Simulation summary

CsSnSeS2 (P-1, #2) by hybrid DFT (HSE06) -> calculated smallest direct gap 2.65 eV, calculated band gap including spin-orbit coupling 2.41 eV, calculated smallest same-k valence-to-conduction gap with SOC 2.63 eV
CoNbTe2 (P3m1, #156) by hybrid DFT (HSE06) -> calculated smallest direct gap 1.26 eV, calculated band gap including spin-orbit coupling 0.76 eV, calculated smallest same-k valence-to-conduction gap with SOC 1.18 eV
RuIn3 (P4_2/mnm, #136), using the r²SCAN-relaxed structure by LC-ωPBE -> calculated smallest direct gap 4.84 eV
Zn3RuSe8 (R-3, #148) by hybrid DFT (HSE06) -> calculated smallest direct gap 1.07 eV
calcium molybdate (CaMoO4) (I4_1/amd, #141) by hybrid DFT (HSE06) -> calculated smallest direct gap 5.43 eV, calculated band gap including spin-orbit coupling 5.43 eV, mass density 3.69 g/cm3, ΔE vs. competing phases 18 meV atom⁻¹ [observed: CaMoO4 (I41/a): band gap 4.76 eV (single crystal, optical absorption edge); CaMoO4 (phase not stated): density 4255 kg/m³ (single crystal, tetragonal 4/m)]
Cs2CoF6 (Fm-3m) by hybrid DFT (HSE06) -> calculated smallest direct gap 3.87 eV
Fe3O4 (R-3) by hybrid DFT (HSE06) -> calculated smallest direct gap 2.42 eV, mass density 3.97 g/cm3, ΔE vs. competing phases 38 meV atom⁻¹ [observed: Fe3O4 (Fd-3m): density 5.2 g/cm³ (293 K)]
NaTiSnCl6 (C2/c) by hybrid DFT (HSE06) -> calculated smallest direct gap 2.55 eV, calculated band gap including spin-orbit coupling 2.55 eV